First-principles data

Hf2ZrN4 in Cmcm | Boltzmann equation in r2SCAN | ratio of coherence conductivity κc to total lattice thermal conductivity κL at 300 K (BTE with the r2SCAN functional) 3.86 % | κL,max/κL,min at 300 K (r2SCAN, BTE) 2.39 | minimum over directions of the lattice thermal conductivity κl at 300 K from r2SCAN Boltzmann transport 8.22 W m⁻¹ K⁻¹ | average frequency-normalised phonon broadening at 300 K at the r2SCAN level 1.7 % | average lattice thermal conductivity at 300 K from the Boltzmann transport equation with r2SCAN 12.49 W m⁻¹ K⁻¹
Sc5ZrP6 in C2/m | DFT-r2SCAN | bulk modulus K 109 GPa
Nb2Zn3Ga in R-3m | DFT-r2SCAN | formation energy per atom -0.3 eV atom⁻¹
Ba3Tb2P4S16 in Pbcn, on the r2SCAN structure | HLE17 (remark: 4f levels left out) | calculated energy band gap 2.7 eV
Ba4GdCo3O12 in Cm | DFT-HSE06 | calculated energy band gap 1.8 eV
Nb2Ir2GaSb in I-42d, at 600 K | DFT-r2SCAN | lattice heat conductivity 9.0 W m⁻¹ K⁻¹ | lattice thermal conductivity without isotope scattering 9.0 W m⁻¹ K⁻¹ | lattice thermal conductivity of a polycrystal with 100 nm grains 5.8 W m⁻¹ K⁻¹ | lattice heat diffusivity 4.2 mm²/s | volumetric heat capacity at constant volume 2.15 MJ/(m³ K) | heat-capacity-weighted phonon–phonon linewidth in per cent of frequency 0.68
K3Ca2RuO6 in C2/m | DFT-r2SCAN | vibrational free energy at 50 K 54 meV atom⁻¹ | vibrational free energy at 100 K 52 meV atom⁻¹ | vibrational free energy at 200 K 42 meV atom⁻¹ | vibrational free energy at 298 K 23 meV atom⁻¹ | vibrational free energy at 600 K -73 meV atom⁻¹ | vibrational free energy at 1000 K -258 meV atom⁻¹
Rb2HgSe in Fm-3m | r2SCAN+rVV10 | me* 0.38 m_e
YCoSn2 in Cmcm | DFT-r2SCAN | Y 4d PDOS at EF (states/eV/Y atom) 0.44 | Co 3d PDOS at EF (states/eV/Co atom) 0.63 | Sn 5s PDOS at EF (states/eV/Sn atom) 0.038 | Sn 5p PDOS at EF (states/eV/Sn atom) 0.19
Sc2Mn17C2 in C2/m | DFT-r2SCAN | plasma frequency 1.30 eV | rms electron group velocity at EF 1.19 ×10⁵ m/s | electrical resistivity times electron MFP 38.6 ×10⁻¹⁶ Ω m² | ħω_p,min 1.16 eV | largest principal plasma frequency 1.52 eV | product of resistivity and electron mean free path along the most favourable axis 31.4 ×10⁻¹⁶ Ω m²
La3Ir3Si2 in Pnma | DFT-r2SCAN | magnetic moment per atom 0.0 μB/atom
NdFe2Si2 in I4/mmm | DFT-r2SCAN | electric field gradient (EFG) Vzz at iron nuclei -1.53 ×10²¹ V/m² | (Vxx − Vyy)/Vzz at the Fe site 0.00 | electric field gradient (EFG) Vzz at silicon nuclei 2.23 ×10²¹ V/m² | (Vxx − Vyy)/Vzz at the Si site 0.00
LaCuGaAl in R3m | DFT-r2SCAN | intensity reflection coefficient at 450 nm 44 % | intensity reflection coefficient at 550 nm 47 % | intensity reflection coefficient at 633 nm 49 % | intensity reflection coefficient at 650 nm 48 %
CeNiPN in P4/nmm | DFT-HSE06 | calculated energy band gap 0.0 eV
Hf3Zn2 in P4/mmm | DFT-PBEsol | DOS within ~0.2 eV of EF 0.592 states/eV per atom | G_VRH 51.13 GPa | modulus of elasticity (Hill average) 134.7 GPa | elastic modulus C11 171.9 GPa | elastic modulus C12 88.71 GPa | elastic modulus C13 111.3 GPa
MgVBr6 in R-3, -3% biaxial strain in the (0001) plane | HSEsol (remark: doubtful: the run may have ended in a false, metastable or unconverged electronic or spin state) | largest local magnetic moment (spin contribution) 1.625 μ_B
La(SH)S in P21/m | DFT-r2SCAN | occupied S 3p band center relative to the valence band maximum -1.65 eV
PbAs in C2/m | rev-vdW-DF2 | volume 30 Å³/atom
CaCoZnP in P4/nmm | DFT-r2SCAN | plasma frequency 5.13 eV | rms electron group velocity at EF 6.55 ×10⁵ m/s | electrical resistivity times electron MFP 14.3 ×10⁻¹⁶ Ω m² | ħω_p,min 2.33 eV | largest principal plasma frequency 6.06 eV | product of resistivity and electron mean free path along the most favourable axis 10.7 ×10⁻¹⁶ Ω m²
Sr2Sn in Pnma, temperature: 600, bands: hse06, carriers: electrons, doping: 19 | AMSET without the carriers' screening of phonons (r2SCAN's bands fitted to HSE06's, with spin-orbit coupling) | S (AMSET, ne = 10¹⁹ cm⁻³, T = 600 K) -269 μV/K | n-type PF_max at 600 K calculated with AMSET 13.3 μW/(cm K²) | n-type PF_max at 600 K (AMSET, best axis) 16.4 μW/(cm K²) | AMSET peak σS² along the most favourable axis divided by σS² along the least favourable axis at equal n-type doping and 600 K 2.0 | peak n-type ZT at 600 K with an assumed lattice thermal conductivity 0.45
Ag10InSn in C2/m | PET-OMat-S (machine-learned potential) | formation energy per atom 0.0 eV atom⁻¹
C16H8F3NS3 in P-1 | DFT-HSE06 | calculated energy band gap 2.4 eV
Mg3In12Sn in P4/mmm | DFT-r2SCAN | bulk modulus K 45 GPa
Ni2Cu13 in P-1 | DFT-r2SCAN | resistivity–mean free path product along the worst axis 9.12 ×10⁻¹⁶ Ω m²
CaZr(SO4)3 in R3c | DFT-r2SCAN | max. EO coefficient rij 2.26 pm/V | largest EO figure of merit n³r 8.85 pm/V | maximum electro-optic figure of merit n³r/ε (ε along the field) 1.21 pm/V
fcc Ir in Fm-3m | r2SCAN, at 300 K with vibrations | phonon-corrected volume V at 300 K from the r2SCAN meta-GGA 14.29 Å³/atom; vs lab value: volume = 14.15 Å³/atom (diffraction)
MnTiSe3 in P2_1/m | r2SCAN+rVV10 shifted to the HSE06 gap | calculated absorption onset energy minus bandgap 0.20 eV | absorption threshold for vertical transitions at α = 10 μm⁻¹ 1.67 eV | α at 589 nm (direct transitions only) 31 per μm | ideal solar conversion efficiency of a 0.5 micron thick PV cell without phonon-assisted absorption 27.0 %
KLiZnSe2 in I-4m2 | DFT-r2SCAN | electron effective mass in the ab plane 0.22 m_e | c-axis electron effective mass 0.26 m_e
RbAg3HfSe4 in P-43m | r2SCAN+rVV10 | volume 31 Å³/atom
NaOsCl6 in P4_2/m | r2SCAN+rVV10 | magnetic moment per atom 0.0 μB/atom
ZnO, S–Ag complex (S_O–Ag_Zn) | DFT-r2SCAN | metastable ε(1+/0) − Ev -0.05 eV
CeRu4Sn6 in I-42m | DFT-r2SCAN | Ce 5d PDOS at EF (states/eV/Ce atom) 0.29 | Ce 4f PDOS at EF (states/eV/Ce atom) 1.86 | Ru 4d PDOS at EF (states/eV/Ru atom) 0.38 | Sn 5s PDOS at EF (states/eV/Sn atom) 0.013 | Sn 5p PDOS at EF (states/eV/Sn atom) 0.18